First-principles data

r2SCAN+SOC predicts that Lu2GeO5 [Pnma] has a spin splitting of the valence band of 0.00 meV, a k-linear spin-splitting coefficient of the valence band of 0.00 eV Å, a CB spin splitting of 0.00 meV and a spin-splitting strength α in the conduction band of 0.00 eV Å.
r2SCAN+rVV10 predicts that CaSe [F-43m] has an incompressibility of 36 GPa. When CaSe (Fm-3m) is measured, the bulk modulus is 51 GPa (equation of state).
r2SCAN+rVV10 gives Re(0001) on TiC(001) a work of interfacial separation per unit area of 3.80 J/m², a W<sub>ad</sub> (capped at 2γ_metal) of 3.80 J/m², a contact angle of 79 degrees and an interfacial distance of 1.64 Å.
r2SCAN and HSE06 gives tetragonal LiMnAs [P4/nmm] a strongest IR peak position of 258 cm^-1, an absolute infrared intensity of the most intense band of 421 km/mol, a total IR intensity of 817 km/mol and a highest polar LO phonon frequency of 409 cm^-1.
r2SCAN+SOC predicts that n-type carriers in tetragonal CuAlSnSe<sub>4</sub> [I-4] (remark: The undoped crystal's own electrons and holes change the coefficient by 10 μV/K or more up to 10¹⁸ per cm³ at 900 K, and the second set's often at heavier doping and lower temperature too. Those values hang on the gap, and on giving electrons and holes the same relaxation time. r2SCAN usually makes a gap too narrow. HSE06 gives these bands a gap of 1.52 eV) has a Seebeck coefficient (1e+18 cm⁻³ doping, 300 K) of -285 μV/K, a Seebeck coefficient (1e+19 cm⁻³ doping, 300 K) of -122 μV/K, a Seebeck coefficient (1e+20 cm⁻³ doping, 300 K) of -87 μV/K and a Seebeck coefficient (1e+21 cm⁻³ doping, 300 K) of -38 μV/K.
r2SCAN+rVV10 gives tetragonal Sr<sub>2</sub>PtBiN [P4/mmm] an unscreened Drude plasma energy of 4.82 eV, a lowest principal unscreened plasma frequency of 1.36 eV, a first (lowest) plasmon energy of 7.46 eV, an onset of interband transitions of 0.51 eV and a solar absorptance of an opaque sample of 52 %.
r2SCAN+U gives mawbyite (PbFe<sub>2</sub>(AsO<sub>4</sub>)<sub>2</sub>(OH)<sub>2</sub>) an electron mass parallel to the a-axis of 7.2 m_0.
r²SCAN gives tetragonal Ca<sub>2</sub>Rh<sub>3</sub>CuAs<sub>4</sub> [P-4m2] a reflectance at a wavelength of 450 nm of 34 %, a reflectance at a wavelength of 550 nm of 46 %, a reflectance at a wavelength of 633 nm of 55 % and a reflectance at a wavelength of 650 nm of 58 %.
r²SCAN gives monoclinic Rb<sub>3</sub>KRh<sub>2</sub>O<sub>6</sub> [C2/m] an O 2p orbital occupancy per atom of 4.9 and an oxygen 2p band centre (filled states only, valence band top at zero) of -3.72 eV.
r²SCAN gives tetragonal SrAg<sub>2</sub>Ga<sub>2</sub> [I4/mmm] a partial DOS of Sr 4d states at E<sub>F</sub> per eV and Sr atom of 0.53, a partial DOS of Ag 4d states at E<sub>F</sub> per eV and Ag atom of 0.074, a partial DOS of Ga 4s states at E<sub>F</sub> per eV and Ga atom of 0.055 and a partial DOS of Ga 4p states at E<sub>F</sub> per eV and Ga atom of 0.59.
r²SCAN gives C54 TiGe2 [Fddd] a dω/dP of the highest-frequency phonon of 4.2 cm-1/GPa, a −d ln ω<sub>max</sub>/d ln V of 1.61, a minimum mode Grüneisen parameter for frequencies at or above 50 cm-1 of 0.8 and a B of 119 GPa.
r2SCAN+rVV10 predicts that orthorhombic BaSn<sub>2</sub>S<sub>5</sub> [Pccn] (T = 600 K) has a lattice thermal conductivity of 0.93 W m-1 K-1, a lattice contribution to thermal conductivity in the isotopically pure limit of 0.94 W m-1 K-1, a phonon thermal conductivity κ<sub>ph</sub> in grains of size 100 nm of 0.80 W m-1 K-1, a phononic thermal diffusivity of 0.58 mm²/s, a C<sub>V</sub> per unit volume of 1.60 MJ/(m³ K) and an anharmonic phonon line width in % of frequency (heat-capacity-weighted average) of 5.0.